{"compound": "Ba2AlNbO6", "space_group": "Fm-3m", "method": "SevenNet-l3i5+D3(BJ) (machine-learned potential)", "lowest optical phonon at the zone centre (negative if imaginary) [cm⁻¹]": 133.4}
{"compound": "monoclinic Mg2ZnCdSe4", "space_group": "Cm, #8", "system": "+3% biaxial strain in the (010) plane, other dimensions held", "method": "r2SCAN", "remark": "without LO-TO splitting", "top optical phonon [cm-1]": 275}
{"compound": "rhombohedral FrYbSe2", "space_group": "R-3m, #166", "method": "r2SCAN+rVV10", "calculated band gap with spin-orbit coupling [eV]": 0.00}
{"compound": "NiInIO6", "space_group": "P42nm", "method": "r2SCAN", "calculated least direct gap [eV]": 1.07, "calculated band gap with spin-orbit coupling [eV]": 1.00}
{"compound": "chalcopyrite CuInSe2", "space_group": "I-42d", "system": "(110) surface", "method": "r2SCAN+rVV10", "surface semilocal ionisation energy [eV]": 5.04, "surface semilocal electron affinity [eV]": 4.88, "measured": "CuInSe2 (I-42d): surface electron affinity 4.58 eV; CuInSe2 (I-42d): surface ionisation energy 5.65 eV (single crystal, (011) face, photoelectron spectroscopy)"}
{"compound": "tetragonal Rb2PbP4O12", "space_group": "I-4, #82", "method": "r2SCAN", "mean electron mass [m_e]": 1.80}
{"compound": "rhombohedral SiAs2Te4", "space_group": "R-3m, #166", "method": "r2SCAN + spin-orbit coupling", "remark": "The undoped crystal's own electrons and holes change the coefficient by 10 μV/K or more up to 10²⁰ per cm³ at 300 K, up to 10²⁰ at 600 K and up to 10²¹ at 900 K, and the second set's often at heavier doping and lower temperature too. Those values, of which some even have their sign reversed, hang on the overlap, and on giving electrons and holes the same relaxation time. r2SCAN can close a real gap. HSE06 gives these bands a gap of 0.02 eV", "undoped Seebeck coefficient with scattering by density of states (900 K) [μV/K]": -7}
{"compound": "monoclinic La5B2N6", "space_group": "C2/m, #12", "method": "r2SCAN+rVV10", "shear modulus [GPa]": 74, "Young's modulus [GPa]": 190}